| compound | symmetry | system | measured | theory | result |
|---|---|---|---|---|---|
| Lu2NiBeB8 | Amm2 | - | - | PBEsol, quasi-harmonic to first order, at constant pressure, with the electrons' part, if any | PBEsol specific heat at constant pressure at 300 K 199 J/(mol K) |
| InAlPSb | P3m1 | - | - | PET-OMAD-S (machine-learned potential) | lowest optical phonon frequency at Γ (imaginary shown as negative) 46.37 cm^-1; isotropically averaged linear thermal expansion coefficient (TEC) at 300 K 5.019 10⁻⁶/K; in-plane (⊥ c) coefficient of linear thermal expansion at 300 K 5.990 10⁻⁶/K; c-axis coefficient of thermal expansion (CTE) at 300 K 3.078 10⁻⁶/K; mean Gruneisen parameter ⟨γ⟩ (300 K) 0.617; constant-pressure heat capacity at 300 K 91.00 J/(mol K) |
| rock salt yttrium(III) nitride (YN) | No. 225 | - | heat capacity = 39.3 J/(mol K) (298 K), standard entropy = 37.7 J/(mol K) (298 K) | DFT (PBEsol) | isotropically averaged linear thermal expansion coefficient (TEC) at 300 K 8.233 10⁻⁶/K; mean Gruneisen parameter ⟨γ⟩ (300 K) 1.754; constant-pressure heat capacity at 300 K 42.08 J/(mol K); entropy S at T = 298.15 K 41.92 J/(mol K) |
| cubic zinc monosulfide (ZnS) | - | - | linear thermal expansion coefficient = 7 10⁻⁶/K (300 K, multispectral grade), Grüneisen parameter = -0.14 (zincblende, low-temperature limit, from thermal expansion), heat capacity = 10.8 cal/(mol K) (sphalerite, 298 K), standard entropy = 57.7 J/(mol K) (sphalerite, 298.15 K) | DFT (PBEsol) | isotropically averaged linear thermal expansion coefficient (TEC) at 300 K 6.321 10⁻⁶/K; mean Gruneisen parameter ⟨γ⟩ (300 K) 0.774; constant-pressure heat capacity at 300 K 45.16 J/(mol K); entropy S at T = 298.15 K 58.74 J/(mol K) |
| Li5Mn2O2F5 | No. 139 | - | - | harmonic phonons (r²SCAN+U, with PBEsol+U's Born charges) | ratio of upper to lower edge of the lowest phonon band gap (r2SCAN+U, 1 if no gap) 1; zero-point energy (r2SCAN+U) 53.7 meV/atom; vibrational entropy at 298 K (r2SCAN+U) 304 J/(mol K); r2SCAN+U harmonic constant-volume heat capacity at 298 K 293 J/(mol K) |
| α-AgGaO2 | R-3m | - | highest zone-centre phonon = 674 cm⁻¹ (3-layer polytype, powder, Raman) | r²SCAN, harmonic | phonon entropy at 298 K calculated with r2SCAN 88.0 J/(mol K); r2SCAN frequency of the softest cell-doubling mode (imaginary shown as negative) 33 cm^-1; largest vibrational wavenumber at the Brillouin-zone centre (r2SCAN, LO shift omitted) 670 cm^-1; centre of gravity of the r²SCAN vibrational density of states 325 cm^-1; E_ZPE (r2SCAN) 60.4 meV/atom; largest imaginary phonon frequency (r2SCAN, given as negative, 0 if none) 0 cm^-1 |
| Lu3InC | No. 221 | - | - | DFT (PBEsol) | lowest optical phonon frequency at Γ (imaginary shown as negative) 83.01 cm^-1; isotropically averaged linear thermal expansion coefficient (TEC) at 300 K 7.900 10⁻⁶/K; mean Gruneisen parameter ⟨γ⟩ (300 K) 1.231; constant-pressure heat capacity at 300 K 115.75 J/(mol K); entropy S at T = 298.15 K 185.40 J/(mol K) |
| pyrite-type ruthenium diselenide (RuSe2) | - | - | linear thermal expansion coefficient = 8.87 10⁻⁶/K (powder, 298 K, X-ray diffraction), heat capacity = 69.87 J/(mol K) (298.15 K, adiabatic calorimetry), standard entropy = 80.07 J/(mol K) (298.15 K, adiabatic calorimetry from 5 K) | DFT (PBEsol) | lowest optical phonon frequency at Γ (imaginary shown as negative) 134.9 cm^-1; isotropically averaged linear thermal expansion coefficient (TEC) at 300 K 6.935 10⁻⁶/K; mean Gruneisen parameter ⟨γ⟩ (300 K) 1.533; constant-pressure heat capacity at 300 K 69.12 J/(mol K); entropy S at T = 298.15 K 80.37 J/(mol K) |
| lithium metaniobate (LiNbO3) | No. 173 | - | LiNbO3 (R3c): linear thermal expansion coefficient = 11.1 10⁻⁶/K (polycrystal, 293 K), linear thermal expansion coefficient = 15.4 10⁻⁶/K (in the basal plane, linear coefficient of a quadratic expansion fit), linear thermal expansion coefficient = 7.5 10⁻⁶/K (along c, linear term), heat capacity = 88.5 J/(mol K) (single crystal) | DFT (PBEsol) | lowest optical phonon frequency at Γ (imaginary shown as negative) 182.2 cm^-1; isotropically averaged linear thermal expansion coefficient (TEC) at 300 K 8.287 10⁻⁶/K; in-plane (⊥ c) coefficient of linear thermal expansion at 300 K 9.241 10⁻⁶/K; c-axis coefficient of thermal expansion (CTE) at 300 K 6.380 10⁻⁶/K; mean Gruneisen parameter ⟨γ⟩ (300 K) 1.123; constant-pressure heat capacity at 300 K 94.00 J/(mol K) |
| BaRu2Sb2 | I4/mmm | element: Sb | - | a learned potential, harmonic, at constant volume, on a structure that the potential relaxed and DFT didn't | MLIP harmonic CV(298 K) 118.5 J/(mol K) |
| NaI | Fm-3m | - | linear thermal expansion coefficient = 45 10⁻⁶/K (300 K), Grüneisen parameter = 1.71 (NaCl structure, from thermal data), heat capacity = 52.1 J/(mol K) (298 K), standard entropy = 98.53 J/(mol K) (298 K) | DFT (PBEsol) | isotropically averaged linear thermal expansion coefficient (TEC) at 300 K 42.46 10⁻⁶/K; mean Gruneisen parameter ⟨γ⟩ (300 K) 1.759; constant-pressure heat capacity at 300 K 52.24 J/(mol K); entropy S at T = 298.15 K 97.80 J/(mol K) |
| LiAgBr2 | P-4m2 | - | - | a learned potential, harmonic, on a structure that the potential relaxed and DFT didn't | upper edge divided by lower edge of the lowest-frequency gap in the phonon spectrum computed with a machine-learning force field (1 without a gap) 1.79; ZPE (MLIP) 26.4 meV/atom; vibrational entropy at 298 K from a machine-learning potential 176.4 J/(mol K) |